Calculated properties

* (11-20)-oriented CaBaAs2 surface (P-6m2), 11.8 Å film: PBEsol WF 2.82 eV
* LaSiP (Cmcm): r2SCAN ħω_p 4.14 eV, root-mean-square Fermi velocity 8.36 ×10⁵ m/s, electrical resistivity times electron MFP 25.0 ×10⁻¹⁶ Ω m², minimum plasma energy ħω_p 0.77 eV, ω_p,max 6.05 eV, ρλ along the most favorable axis 12.2 ×10⁻¹⁶ Ω m²
* C16H18N4O4 (P-1): r2SCAN+rVV10 calculated minimum direct band gap 1.92 eV
* 9R-BaRuO3 (R-3m), Y substituting for Ba (site 2 of 2), 1 in 6: r2SCAN+SOC (remark: doubtful: it includes the strain energy of another functional's geometry) ΔE_sub -0.48 eV
* Al2InCa5 (I4/mcm): r2SCAN E_f -0.32 eV/atom
* In3ScSr2O8 (R-3m), on the lattice of Sr2In3GaO8: PBEsol electron band mass 0.33 m_e
* TaTi3C2 (R-3m): PBEsol+DMFT at 600 K with a fixed double counting, paramagnetic band gap of the paramagnetic state from DMFT 0.0 eV, DMFT mass enhancement 1/Z 1.13, coefficient of the T-linear electronic heat capacity per formula unit in DMFT 11.4 mJ/(mol K²), highest DMFT-calculated instantaneous local moment along the quantization axis 1.57 Bohr magnetons, maximum single-axis long-lived local moment of the paramagnetic phase from DMFT 0.11 Bohr magnetons
* α-UO3 (P-3m1), (10-10) surface, 9.8 Å film: r2SCAN+D3(BJ) calculated band gap 1.92 eV [experiment: UO3 (P-3m1): band gap = 2.26 eV (film, UV-vis spectroscopy)]
* SbP2O6F (C2/c): r2SCAN ρ 3.23 g/cc
* AlPGeS (P3m1): LDA lowest zone-centre optic mode frequency (negative when imaginary) 77.72 cm-1, direction-averaged optical dielectric constant 8.597, directionally averaged long-wavelength refractive index 2.932
* ZnAu4Pd4 (I4/mmm): r2SCAN magnitude of the Zn quadrupole coupling constant 3.64 MHz, maximum zinc nuclear quadrupole resonance (NQR) frequency 1.09 MHz
* TiNaRb2Br6 (C2/m): r2SCAN+U+rVV10 volume per atom 31.1 Å3/atom
* CH8BN (Pnma): r2SCAN+rVV10 electron mass parallel to the b-axis 0.72 m_e, electron effective mass along a 0.77 m_e, c-axis electron effective mass 1.0 m_e
* La4BaTe5 (C2/m): r2SCAN+rVV10 n(Ba 5p) per atom summed over filled states 6.0, occupied Ba 5p band center relative to the Fermi level -14.51 eV, n(La 5d) per atom summed over filled states 2.2, n(La 4f) per atom summed over filled states 0.2, occupied La 4f band center relative to the Fermi level -2.09 eV, n(Te 5s) per atom summed over filled states 1.6
* germanium disulfide (P63mc): vdW-DF-cx ρ 3.88 g/cc, decomposition energy (negative if stable) 61 meV/atom [experiment: GeS2 (phase not stated): density = 2.94 g/cm³ (287 K)]
* ZnCdMg2O4 (P3m1), +1.2% biaxial strain in the (0001) plane: HSE06 calculated minimum vertical band gap 2.252 eV, direction-averaged hole mass m_h (harmonic mean) 1.206 m_e
* V2Te2O9 (P21/c), interstitial O, in the growth that favours it most: r2SCAN with HSE06 band edges (remark: further charges may be stable) E_form at the VBM (q = -2) 7.13 eV
* CuAsO2 (C2): r2SCAN E_nonpolar − E_polar 69.3 meV/atom
* Cu2GeSTe2 (Cm), neutral Ge vacancy defect, 30-atom cell: LDA electronic density of states near the Fermi level (within about 0.4 eV) 0.471 states/eV per atom
* C2/m In2Si2O7(010) on P-3m1 HfS2(0001): r2SCAN+rVV10 with HSE06 band edges valence band lineup (In2Si2O7 measured from HfS2) -0.399 eV, conduction band lineup (In2Si2O7 measured from HfS2) 2.53 eV
* Ga3Ir2RhZr3 (P-62m): r2SCAN interband ε_2 at 3 eV 18, interband ε_2 at 5 eV 12
* amorphous Ni-W (43 at.% W, balance Ni): r2SCAN (remark: a learned potential made the glass; some cells are partly ordered; this method failed its lab check) total thermal conductivity λ at T = 600 K 11.6 W/(m·K)
* SrCaZn (P4/mmm): r2SCAN Re(ε) at 633 nm -11, imaginary permittivity ε″ at 633 nm 7.9
* GeSi2S6 (C2/c): r2SCAN Ge RMS displacement per axis at 0 K 0.043 Å, Si RMS displacement per axis at 0 K 0.049 Å, S RMS displacement per axis at 0 K 0.058 Å